DFT results

## monoclinic ClO4ThV (C2/m, no. 12)
DD-r2SCANH with spin-orbit coupling results
DD-r2SCANH minimum direct gap minus fundamental gap: 0.23 eV

## Fr4PoS (P4/mmm)
r2SCAN+rVV10 shifted to the HSE06 gap results
ordinary refractive index at 589 nm: 2.21
refractive index along the c axis at 589 nm: 2.24

## tetragonal Ge2InNi9 (P4/mmm, no. 123)
DFT-r2SCAN results
magnetisation μ0M: 0.12 T
Fermi-level spin polarization: -72 %

## orthorhombic Ga3PdSr (Cmcm, no. 63)
DFT-r2SCAN results
unscreened Drude plasma frequency ħω_p: 4.11 eV
smallest principal Drude plasma energy ħω_p: 3.66 eV
lowest plasmon energy: 12.49 eV
−ε1/ε2 at 633 nm: 0.44
solar absorptance of an opaque sample: 38 %
T_vis of a 10 nm film: 27 %

## delafossite CuGaO2
DFT-r2SCAN results
V/N: 10.9 Å³ per atom
observed: volume 11.32 Å³/atom (diffraction)

## cubic Cu4InY (F-43m, no. 216), (111)-oriented surface, terminated by 3 Cu, with Y beneath
DFT-r2SCAN results
vacuum work function: 4.92 eV

## Sc4MoAl3 (I4/mmm)
DFT-r2SCAN results
electric field gradient (EFG) Vzz at scandium nuclei: 1.79 ×10²¹ V/m²
scandium electric field gradient (EFG) asymmetry parameter: 0.97
magnitude of the Sc quadrupole coupling constant: 9.51 MHz
max. NQR freq. (Sc): 1.83 MHz
electric field gradient (EFG) Vzz at molybdenum nuclei: -1.95 ×10²¹ V/m²
molybdenum electric field gradient (EFG) asymmetry parameter: 0.00

## tetragonal AsFe2 (P4/nmm, no. 129)
PBE+D3 results
m_spin(Fe): 2.03 μB
observed: ordered moment 1.28 μB (for Fe, 290 K, Fe I site)

## monoclinic S2SeSn4Te (Cm, no. 8)
DFT-HSE06 results
ΔHf: -0.33 eV atom⁻¹

## orthorhombic Au3Ba4Mg (Pmm2, no. 25)
DFT-r2SCAN results
lightness in the CIE L*a*b* color space: 77
redness (a*): 2
b* (CIELAB color): 14
C*: 14

## hexagonal Al10Mn3 (P63/mmc, no. 194), at 600 K
DFT-r2SCAN results
median mean free path (MFP) of heat-conducting phonons: 13 nm
median vg of heat-carrying phonons: 4.0 km s⁻¹
median relaxation time τ of the heat carriers: 3.0 ps

## tetragonal O8ScV2Y (I-4m2, no. 119)
DFT-r2SCAN results
remark: signs depend on the cell's orientation
piezo constant e15: -0.01 C/m²
piezo constant e31: -0.44 C/m²

## tetragonal GeMgO6Te (P42nm, no. 102)
r2SCAN+rVV10 results
net magnetization: 0.00 μB/atom

## rhombohedral Fe2V2W (R-3m, no. 166)
LAK results
remark: doubtful
net magnetization: 0.59 μB/atom

## orthorhombic Al4BInP2Sb4 (Pmm2, no. 25), 1 + 1 superlattice
PBEsol+D3(BJ) results
remark: doubtful: it includes the strain energy of another functional's geometry
ΔHf: 0.06 eV atom⁻¹

## Sr2CaGeN (P4/mmm)
r2SCAN+rVV10 results
remark: metallic, and in good metals electrons carry most of the heat
Pugh ratio (K/G): 1.43
longitudinal elastic wave velocity (vl): 5.04 km s⁻¹
transverse acoustic velocity: 3.03 km s⁻¹
mean sound velocity vm: 3.35 km s⁻¹
θ_Debye: 340 K
κ_min: 0.72 W/(m K)

## hexagonal CsLa2O4Rb (P-6m2, no. 187), -1.5% biaxial strain in the (0001) plane
DFT-r2SCAN results
remark: without LO-TO splitting
highest Γ-point phonon frequency: 448 cm⁻¹

## monoclinic AlAsGa2Sb2 (Pm, no. 6), neutral Al vacancy (V_Al) (next to 1 As and 3 Sb), 24-atom cell, from the pure elements
DFT-PBEsol results
remark: doubtful
defect formation enthalpy ΔHf: 2.03 eV

## monoclinic CuSrTe3Y (P21/m, no. 11)
r2SCAN+rVV10 results
b-axis hole mass mh,b: 0.27 m₀
hole mass mh at 9 degrees from [101]: 2.7 m₀
hole mass mh at 5 degrees from [10−1]: 21 m₀

## tetragonal ordered InAs0.875Sb0.125 (P-4m2, no. 115)
r2SCAN+SOC results
ΔHf: -0.37 eV atom⁻¹

## rhombohedral AlGaO3 (R-3, no. 148)
DFT-r2SCAN results
net magnetization: 0.00 μB/atom

## tetragonal CuO4Sr2 (I4/mmm, no. 139)
DFT-r2SCAN results
transition temperature Tc calculated with μ* set to 0.10: 0.00 K
transition temperature Tc calculated with μ* set to 0.16: 0.00 K

## Cu2ZnGeTeS3 (P1), temperature: 300
r2SCAN+rVV10 results
lattice thermal conductivity κL in the c direction at 300 K from the phonon BTE with the r2SCAN functional: 7.07 W/(m K)

## SrIn5 (P6/mmm)
AM05 results
average DOS within approximately ±0.2 eV of the Fermi level: 0.483 states/eV per atom